According to DFT (r2SCAN), Ti3NbGa2N2 [P3m1] has an energy above hull (E_hull) of 63 meV atom⁻¹, an E_coh of 5.67 eV per atom, a DOS at the Fermi level of 0.48 per eV per atom, a band value of the electronic specific heat coefficient of 9.12 mJ/(mol K²) and a volumetric mass density of 6.37 g/cm3. According to DFT (r2SCAN), Zn7Cu4Mn [P-1] has an energy above hull (E_hull) of 55 meV atom⁻¹, an E_coh of 2.49 eV per atom, a DOS at the Fermi level of 0.27 per eV per atom, a band value of the electronic specific heat coefficient of 7.6 mJ/(mol K²) and a volumetric mass density of 8.15 g/cm3. In experiments on Ti2CuS4 (Fd-3m), the Sommerfeld coefficient is 23.87 mJ/(mol K²) (below 10 K, by relaxation calorimetry, on a polycrystal). At the DFT (r2SCAN) level, Ti2CuS4 [R-3m] shows an energy above hull (E_hull) of 22 meV atom⁻¹, an E_coh of 4.92 eV per atom, a DOS at the Fermi level of 0.41 per eV per atom, a band value of the electronic specific heat coefficient of 6.79 mJ/(mol K²) and a volumetric mass density of 3.87 g/cm3. According to r2SCAN+rVV10, CaBaSb4 [Pm] has an energy above hull (E_hull) of 20 meV atom⁻¹, an E_coh of 3.41 eV per atom, a DOS at the Fermi level of 0.05 per eV per atom, a band value of the electronic specific heat coefficient of 0.78 mJ/(mol K²), a volumetric mass density of 5.72 g/cm3 and a formation energy per atom including spin-orbit coupling of -0.808 eV per atom. At the DFT (r2SCAN) level, Ga5ZnIr6 [Immm] shows an energy above hull (E_hull) of 0.0 meV atom⁻¹, an E_coh of 5.32 eV per atom, a DOS at the Fermi level of 0.15 per eV per atom, a band value of the electronic specific heat coefficient of 4.2 mJ/(mol K²), a volumetric mass density of 15.78 g/cm3 and a formation energy per atom including spin-orbit coupling of -0.423 eV per atom. At the DFT (r2SCAN) level, YSrGe3 [Cmcm] shows an energy above hull (E_hull) of 49 meV atom⁻¹, an E_coh of 4.20 eV per atom, a DOS at the Fermi level of 0.43 per eV per atom, a band value of the electronic specific heat coefficient of 5.10 mJ/(mol K²) and a volumetric mass density of 5.33 g/cm3. At the DFT (r2SCAN) level, Au3Pt2La [Imm2] shows an energy above hull (E_hull) of 0.0 meV atom⁻¹, an E_coh of 4.97 eV per atom, a DOS at the Fermi level of 0.18 per eV per atom, a band value of the electronic specific heat coefficient of 2.46 mJ/(mol K²), a volumetric mass density of 15.96 g/cm3 and a formation energy per atom including spin-orbit coupling of -0.688 eV per atom. According to DFT (r2SCAN), Rh2Sc3Y4 [C2/m] has an energy above hull (E_hull) of 59 meV atom⁻¹, an E_coh of 4.81 eV per atom, a DOS at the Fermi level of 0.85 per eV per atom, a band value of the electronic specific heat coefficient of 18.00 mJ/(mol K²) and a volumetric mass density of 5.00 g/cm3. At the DFT (r2SCAN) level, Cu2ZrP2 [Cmcm] shows an energy above hull (E_hull) of 79 meV atom⁻¹, an E_coh of 4.75 eV per atom, a DOS at the Fermi level of 0.26 per eV per atom, a band value of the electronic specific heat coefficient of 3.05 mJ/(mol K²) and a volumetric mass density of 6.52 g/cm3. At the DFT (r2SCAN) level, Cr4BiSe8 [R-3m] shows an energy above hull (E_hull) of 62 meV atom⁻¹, an E_coh of 3.47 eV per atom, a DOS at the Fermi level of 0.38 per eV per atom, a band value of the electronic specific heat coefficient of 11.6 mJ/(mol K²), a volumetric mass density of 5.58 g/cm3 and a formation energy per atom including spin-orbit coupling of -0.644 eV per atom. At the DFT (r2SCAN) level, NiPd2Zn [I4/mmm] shows an energy above hull (E_hull) of 77 meV atom⁻¹, an E_coh of 3.86 eV per atom, a DOS at the Fermi level of 0.94 per eV per atom, a band value of the electronic specific heat coefficient of 8.84 mJ/(mol K²) and a volumetric mass density of 10.42 g/cm3. According to DFT (r2SCAN), BeCu12La [Fm-3c] has an energy above hull (E_hull) of 0.0 meV atom⁻¹, an E_coh of 3.99 eV per atom, a DOS at the Fermi level of 0.36 per eV per atom, a band value of the electronic specific heat coefficient of 11.8 mJ/(mol K²) and a volumetric mass density of 8.19 g/cm3. At the DFT (r2SCAN) level, PdRhTa [Cmcm] shows an energy above hull (E_hull) of 9 meV atom⁻¹, an E_coh of 6.37 eV per atom, a DOS at the Fermi level of 0.27 per eV per atom, a band value of the electronic specific heat coefficient of 1.95 mJ/(mol K²), a volumetric mass density of 14.04 g/cm3 and a formation energy per atom including spin-orbit coupling of -0.538 eV per atom. At the DFT (r2SCAN) level, Ir2V2Y [I4/mmm] shows an energy above hull (E_hull) of 89 meV atom⁻¹, an E_coh of 6.21 eV per atom, a DOS at the Fermi level of 0.50 per eV per atom, a band value of the electronic specific heat coefficient of 5.95 mJ/(mol K²), a volumetric mass density of 10.62 g/cm3 and a formation energy per atom including spin-orbit coupling of -0.668 eV per atom. At the DFT (r2SCAN) level, AuTi2Si2 [P4/mbm] shows an energy above hull (E_hull) of 28 meV atom⁻¹, an E_coh of 5.03 eV per atom, a DOS at the Fermi level of 0.50 per eV per atom, a band value of the electronic specific heat coefficient of 5.95 mJ/(mol K²), a volumetric mass density of 7.67 g/cm3 and a formation energy per atom including spin-orbit coupling of -0.627 eV per atom. At the DFT (r2SCAN) level, SrAg3Sn [Cm] shows an energy above hull (E_hull) of 97 meV atom⁻¹, an E_coh of 2.98 eV per atom, a DOS at the Fermi level of 0.36 per eV per atom, a band value of the electronic specific heat coefficient of 4.20 mJ/(mol K²), a volumetric mass density of 7.13 g/cm3 and a formation energy per atom including spin-orbit coupling of -0.249 eV per atom.